Values from experiment

Mn2Ti (MgZn2 type (C14), P63/mmc, 12 atoms per cell) by measurement -> volume of the conventional unit cell 159.8 Å³, or 13.32 Å³ per atom
CrO2 (rutile, P42/mnm, 6 atoms per cell) by measurement -> volume of the conventional unit cell 56.99 Å³, or 9.50 Å³ per atom
K6Zn3Cl10 (Pna21, 76 atoms per cell, diffraction) by measurement -> volume of the conventional unit cell 2404 Å³, or 31.64 Å³ per atom
Ca5P12Ir19 (P-62m, Z = 1, diffraction) by measurement -> volume of the conventional unit cell 541.7 Å³, or 15.05 Å³ per atom
ScPRh (P-62m, Z = 3, polycrystal, 295 K, powder XRD) by measurement -> volume of the conventional unit cell 134.4 Å³, or 14.93 Å³ per atom
Cu2OSeO3 (P213, 56 atoms per cell, approximate) by measurement -> volume of the conventional unit cell 705 Å³, or 12.59 Å³ per atom
Ba2CuWO6 (I4/m, Z = 2, powder XRD) by measurement -> volume of the conventional unit cell 267.4 Å³, or 13.37 Å³ per atom
LiAlTe2 (I-42d, Z = 4) by measurement -> volume of the conventional unit cell 471.6 Å³, or 29.47 Å³ per atom
Na2ZrSe3 (C2/m, 24 atoms per cell, diffraction) by measurement -> volume of the conventional unit cell 571.3 Å³, or 23.81 Å³ per atom
LiVCuO4 (Imma, Z = 4, single crystal, 1.6 K, single-crystal neutron diffraction) by measurement -> volume of the conventional unit cell 284.1 Å³, or 10.15 Å³ per atom
CrSe (P63/mmc, 4 atoms per cell, diffraction) by measurement -> volume of the conventional unit cell 71.88 Å³, or 17.97 Å³ per atom
Tl2Pt3 (P63/mmc, Z = 4, diffraction) by measurement -> volume of the conventional unit cell 382.2 Å³, or 19.11 Å³ per atom
Al (Fm-3m, 4 atoms per cell, 298 K, diffraction) by measurement -> volume of the conventional unit cell 66.41 Å³, or 16.60 Å³ per atom
NaNbO3 (R-3, hexagonal axes, Z = 6, diffraction) by measurement -> volume of the conventional unit cell 384.8 Å³, or 12.83 Å³ per atom
TlAgTe (Pnma, Z = 4, diffraction) by measurement -> volume of the conventional unit cell 329.3 Å³, or 27.44 Å³ per atom
C2H7O3N3 (Pna21, Z = 4, 295 K, diffraction) by measurement -> volume of the conventional unit cell 510.6 Å³, or 8.51 Å³ per atom